First-principles data

Ba4PtAg (P4/mmm) | r²SCAN | unscreened intraband plasma energy 2.81 eV | lowest bare plasma energy over all polarisations 2.74 eV | ħω of the lowest plasmon 2.43 eV | optical transparency window width ΔE above the plasmon 0.00 eV | −ε_1/ε_2 at 633 nm 1.2 | solar absorptance α_s (opaque) 45 %
KAlF4 (P4/mmm), holes | HSE06 + spin-orbit coupling (remark: The holes are so heavy that they may hop rather than move in bands, which the calculation assumes) | peak thermoelectric power factor per relaxation time at 300 K 22 ×10¹⁰ W/(m K² s) | peak thermoelectric power factor per relaxation time at 600 K 32 ×10¹⁰ W/(m K² s) | peak thermoelectric power factor per relaxation time at 900 K 34 ×10¹⁰ W/(m K² s)
Cu2Al2TeS3 (C2), interstitial H, in the growth that favours it most | r2SCAN with HSE06 band edges | defect formation energy E^f for a mid-gap Fermi level 1.73 eV
ScZr2Ti2 (P4/mbm) | r²SCAN | first-neighbor distance r(Ti–Ti) 2.79 Å | nearest-neighbour bond length d(Zr–Ti) 2.88 Å | nearest-neighbour bond length d(Sc–Ti) 3.10 Å
Ba6Ni5O15 (R32) | PBEsol+U (remark: without LO-TO splitting) | top zone-centre optical mode 637 cm⁻¹
Tl2SnAs2O6 (P-3m1) | r2SCAN+rVV10 shifted to the HSE06 gap | photon energy hν at the 1 per micron onset of direct absorption 3.44 eV | calculated absorption onset energy minus bandgap 0.05 eV | photon energy hν at the 10 per micron onset of direct absorption 4.07 eV | direct absorption coefficient at 589 nm 0.00 per μm | ideal solar conversion efficiency of a 0.5 micron thick PV cell without phonon-assisted absorption 1.5 %
CrMn2Co3 (Cmmm) | r2SCAN + spin-orbit coupling | MAE per unit volume 0.070 MJ/m³ | magnetic anisotropy energy (MAE) 0.0050 meV per magnetic atom | magnetic hardness parameter κ 0.16 | theoretical (BH)_max 133 kJ/m³ | spin-only magnetisation 1.87 T
LaCe5N6 (C2/m) | r²SCAN | calculated band-gap energy 0.00 eV
(10-11)-oriented Ag4InP10 surface (R3m), Ag2InP termination above 3 P | r²SCAN | work function Φ 4.36 eV
Ni4Rh2Pt3 (C2/m) | r²SCAN | number of 3d electrons per nickel atom in filled states 8.7 | occupied Ni 3d band center relative to the Fermi level -2.20 eV | number of 4d electrons per rhodium atom in filled states 8.2 | occupied Rh 4d band center relative to the Fermi level -3.01 eV | number of 5d electrons per platinum atom in filled states 9.0 | occupied Pt 5d band center relative to the Fermi level -3.81 eV
Mg3Pd6Ag2Au (C2/m), +0.8% biaxial strain in the (001) plane | GGA-PBEsol | frequency of the lowest Γ-point optical mode (negative values denote imaginary frequencies) 56.92 cm⁻¹
rubidium tetraiodozincate (P21/m) | r2SCAN+rVV10 | hull distance 0.0 meV/atom | cohesive energy 2.61 eV per atom | calculated density 4.19 g/cm^3 | formation energy per atom including spin-orbit coupling -1.286 eV per atom
AgGeNbO5 (C2/c), holes | HSE06 + spin-orbit coupling (remark: The holes are so heavy that they may hop rather than move in bands, which the calculation assumes) | peak thermoelectric power factor per relaxation time at 300 K 14 ×10¹⁰ W/(m K² s) | peak thermoelectric power factor per relaxation time at 600 K 13 ×10¹⁰ W/(m K² s) | peak thermoelectric power factor per relaxation time at 900 K 12 ×10¹⁰ W/(m K² s)
Ag2HgGeS4 (Pc), small electron polaron | r²SCAN (remark: no self-trapped carrier was found) | self-trapping energy 0.00 eV
Al3TiN4 (Pm-3m), dilute Ba dopant | r²SCAN (remark: it replaces Al; with a chemical potential of -2.23 eV for the replaced atom) | solution energy relative to the elemental solute 5.26 eV
(110)-oriented La2Ni2Al surface (C2/c), half a plane of La termination above Ni | r²SCAN | out-of-plane displacement of outer lanthanum atoms (positive away from the slab centre) -0.34 Å
Y6SbP2S3 (C2/m) | r²SCAN (remark: metallic, and in good metals electrons carry most of the heat) | Pugh's ductility index (B/G) 1.52 | longitudinal sound velocity v_L 5.74 km s⁻¹ | transverse sound velocity 3.40 km s⁻¹ | average sound speed v_avg 3.76 km s⁻¹ | θ_D 393 K | minimum lattice thermal conductivity κ_min 0.86 W/(m·K)
NH4FeCl3 (P1) | r2SCAN+U+rVV10 shifted to the HSE06 gap | real part of the refractive index at 589 nm with the electric field 59° off the b axis 1.77 | real part of the refractive index at 589 nm with the electric field 38° off the b axis 1.79 | refractive index at 589 nm for light polarized at 26° to a 1.81
BaZnCd6 (P4/mmm), -1% biaxial strain in the (110) plane | LDA | average volume per atom 23.4 Å3/atom
ScNi (Pm-3m) | GGA-PBEsol | average volume per atom 15.2 Å3/atom; vs experimental value: volume = 15.94 Å³/atom (diffraction)
ditantalum carbide (Pbcn) | r²SCAN | single-crystal elastic constant C44 136 GPa | single-crystal elastic constant C55 156 GPa | single-crystal elastic constant C66 158 GPa
YPt4Ag (F-43m) | PET-OMat-S (machine-learned potential) | G_H 64.78 GPa | Hill Young's modulus E_H 171.3 GPa | C11 231.3 GPa | C12 125.5 GPa | C44 74.17 GPa | Poisson's ratio (Voigt–Reuss–Hill average) 0.322
Au2GeSeS2 (Cmc21) | HSE06 | calculated smallest direct band-gap energy E_g,dir 2.10 eV | calculated E_g^SOC 1.63 eV
a-Se60As22In18 | r2SCAN+rVV10 (remark: a learned potential made the glass; this method failed its lab check; its conductivities tend to be low) | AF thermal conductivity at 100 K 0.151 W/(m·K) | AF thermal conductivity at 150 K 0.162 W/(m·K) | AF thermal conductivity at 200 K 0.166 W/(m·K) | AF thermal conductivity at 250 K 0.168 W/(m·K) | AF thermal conductivity at 400 K 0.171 W/(m·K) | AF thermal conductivity at 500 K 0.171 W/(m·K)
Hf2WSi3C6 (P3m1) | PET-OMat-S (machine-learned potential) | frequency of the lowest Γ-point optical mode (negative values denote imaginary frequencies) 34.95 cm⁻¹
NaGdTeS (R3m) | r2SCAN+rVV10 | effective mass of holes in the a–b plane 0.53 mₑ | c-axis hole effective mass 5.3 mₑ
ZrIrGa4 (Cmcm) | r²SCAN | imaginary part of the interband dielectric function at 0.5 eV 58 | imaginary part of the interband dielectric function at 0.75 eV 52 | imaginary part of the interband dielectric function at 1 eV 37 | imaginary part of the interband dielectric function at 1.25 eV 31 | imaginary part of the interband dielectric function at 1.5 eV 33 | imaginary part of the interband dielectric function at 2 eV 27
TiAsTe4 (P2/m) | PBEsol+DMFT | largest screened d-shell local moment in the paramagnetic phase 0.000 μB | instantaneous d-shell moment (maximum over sites) 1.545 μB | quasiparticle mass enhancement 1/Z 1.037
YIr3 (R-3m) | r²SCAN | net magnetic moment μ 0.00 μB/atom
La2IrCu2 (C2/m) | r²SCAN | density of states at the Fermi level 0.68 per eV per atom
baddeleyite-type titania (P21/c), Mg replacing Ti (MgTi), 1 in 8 | HSE06 (remark: doubtful: it includes the strain energy of another functional's geometry) | ΔE_sub 7.19 eV
Cs4CdZnSn2 (C2/m) | r²SCAN | hull distance 2 meV/atom | cohesive energy 1.75 eV per atom | calculated density 4.32 g/cm^3 | formation energy per atom including spin-orbit coupling -0.278 eV per atom